Crystal  Space group  Case  Method  Remark  Theoretical smallest direct gap [eV]  expt.
KCl  -  -  GW (G0W0 from PBE)  -  8.165  band gap = 8.4 eV (rocksalt)
zinc-blende ZnS  F-43m  +6.75% shear strain between [001] and [110]  GW (G0W0 from PBE)  -  3.122  unstrained ZnS (zincblende, F-43m): band gap = 3.54 eV (300 K, direct)
Sr2TiSnO6  I4/m  -  PBE0  -  5.228  -
In2AlN3  I-4m2  -  HSE06@PBE  -  1.516  -
wurtzite CdTe  P63mc  (11-20) surface, 6.9 Å film  HSE06@PBE  -  2.538  CdTe (P63mc): band gap = 1.47 eV (film, UV-Vis absorption)
Bi2O3  Fd-3m  -0.5% biaxial strain in the (111) plane  HSE06@PBE  -  4.018  unstrained Bi2O3 (β, tetragonal, P-421c): band gap = 2.58 eV
zinc-blende AlP  -  +3% biaxial strain in the (001) plane  HSE06@PBE  -  3.697  unstrained AlP (zincblende, F-43m): smallest direct gap = 3.63 eV (4 K, optical)
cristobalite-type BAsO4  -  +0.5% biaxial strain in the (001) plane  GW (G0W0 from PBEsol)  -  8.146  -
2H-SiC  P6_3mc  at 4 GPa  HSE06+D3(BJ)  -  5.123  SiC (3C, F-43m) at ambient pressure: smallest direct gap = 6.0 eV (298 K)
antiperovskite Sr3NSb  -  +2.4% biaxial strain in the (111) plane  HSE06  -  0.931  unstrained Sr3NSb (Pm-3m): band gap = 1.15 eV (powder, diffuse reflectance)
TiSiO4  I-4m2  -  r2SCAN  doubtful: the cell's symmetry or starting geometry may have kept it from a lower structure  4.764  -
ordered Ge2.5Si0.5N4  R-3m  +1.5% biaxial strain in the (0001) plane  HSE06@PBE  -  3.000  -